First-principles data

MgHgS2 (space group P-4m2)
functional: DFT-r2SCAN
stiffness matrix element C13: 52.29 GPa
stiffness matrix element C33: 67.05 GPa
stiffness matrix element C44: 25.50 GPa
ν_VRH: 0.365
longitudinal sound speed in the polycrystalline material: 4.083 km s⁻¹
aggregate shear-wave velocity VS: 1.879 km s⁻¹

NaBa2OsO6 (space group Fm-3m)
functional: r2SCAN+rVV10
maximum on-site magnetic moment: 0.44 μB
net magnetization: 0.08 T
Fermi-level spin polarization magnitude: 95 %
energy advantage of parallel spin alignment over the best alternative arrangement: 12 meV per magnetic atom
measured: saturation moment per atom = 0.02 μB (double perovskite)

cubic AlCu2Ni (space group F-43m, cubic)
functional: EAM (force field)
remark: without LO-TO splitting
highest phonon wavenumber at q = 0 (without LO–TO splitting): 278 cm^-1

hexagonal SnCdYb (space group P-62m, hexagonal)
functional: DFT-r2SCAN
cell volume per atom: 26 A^3/atom

monoclinic AuRbI2Br2 (space group P21/c, monoclinic)
functional: DFT-HSE06
calculated minimum vertical gap between the valence and conduction bands: 1.70 eV

trigonal LuLiSe2 (space group P3m1, trigonal)
functional: DFT-r2SCAN
magnetic moment: 0.0 Bohr magnetons per atom

hexagonal WMgN2 (space group P63/mmc, hexagonal)
functional: DFT-r2SCAN
magnetic moment: 0.0 Bohr magnetons per atom

D022 Al3Nb
functional: PBE+rVV10L
remark: doubtful
direction-averaged Drude plasma frequency: 1.614 eV
basal-plane Drude plasma energy ħω_p: 1.554 eV
unscreened plasma frequency along c: 1.728 eV
(ρλ)_c: 61.03 10⁻¹⁶ Ω m²

orthorhombic VMnLiO4 (space group Cmcm, orthorhombic)
functional: DFT-r2SCAN
D_calc: 3.76 g/cc
energy relative to competing phases: -2 meV per atom
E_coh: 5.42 eV/atom

orthorhombic NiTeO3 (space group Pnma, orthorhombic)
functional: PBE+U
maximum local spin moment: 1.780 μB
measured: ordered moment = 1.88 μB (for Ni, along b, 2.5 K, neutron powder diffraction)

Mg3Hg2In (space group Pmma)
functional: DFT-r2SCAN
hyperbolic window width ΔE: 0.00 eV
chroma in the L*a*b* color space: 9
color coordinate L*: 91
a* (redness/greenness): 7
color coordinate b*: 5
plasma energy (minimum over polarisation directions): 6.69 eV

tetragonal MnCuKS2 (space group I-4m2, tetragonal)
functional: DFT-HSE06
calculated minimum vertical gap between the valence and conduction bands: 3.04 eV

Li3N (space group P6/mmm)
functional: DFT (LDA)
D_calc: 1.41 g/cc
measured: density = 1.27 g/cm³

tetragonal NbHfC2 (space group P4/mmm, tetragonal), (110) face, 9.1 Å slab
functional: RPBE
E_vac − EF: 3.3 eV

triclinic BPH3F5 (space group P1, triclinic)
functional: r2SCAN+D4
D_calc: 2.18 g/cc

half-Heusler LiMgSb (space group F-43m)
functional: DFT-r2SCAN
D_calc: 3.52 g/cc
energy relative to competing phases: 215 meV per atom
E_coh: 2.43 eV/atom

hexagonal InPdTm (space group P-62m, hexagonal)
functional: DFT-PBE
modulus of elasticity in shear: 27.2 GPa
elastic modulus: 74 GPa

rhombohedral VNb2Hf2C5 (space group R3m, rhombohedral)
functional: DFT-PBE
density of electronic states g(E) within roughly 0.2 eV on either side of the Fermi level: 0.359 states/eV per atom

Np2Se4S (space group P42/nmc)
functional: r2SCAN+rVV10
maximum on-site magnetic moment: 3.42 μB
net magnetization: 0.52 T
Fermi-level spin polarization magnitude: 87 %
energy advantage of parallel spin alignment over the best alternative arrangement: 31 meV per magnetic atom

orthorhombic CuLi2O5 (space group Amm2, orthorhombic)
functional: DFT-PBE
formation energy: -0.8 eV/atom

cristobalite-like BPO4, +1% biaxial strain parallel to (001)
functional: DFT (LDA)
elastic strain energy: 0.522 meV per atom
⟨σ∥⟩ (tension positive): 0.815 GPa

α-Ti (space group P63/mmc), +1.6% biaxial strain in the (0001) plane, other dimensions held
functional: AM05
density of electronic states g(E) within roughly 0.2 eV on either side of the Fermi level: 1.111 states/eV per atom
average vF: 2.671 10⁵ m/s
direction-averaged Drude plasma frequency: 3.873 eV
basal-plane Drude plasma energy ħω_p: 3.888 eV
unscreened plasma frequency along c: 3.842 eV
direction-averaged resistivity scaling figure of merit (ρ0λ): 11.49 10⁻¹⁶ Ω m²
measured: unstrained Ti (P63/mmc): plasma energy = 2.52 eV (Drude fit by eye to infrared optical constants)

tetragonal Mo3W (space group P4/mmm, tetragonal)
functional: PW91
calculated E_gap: 0.0 eV

trigonal Mg2BaSb2 (space group P-3m1, trigonal)
functional: GW (G0W0@PBE)
calculated E_gap: 1.4 eV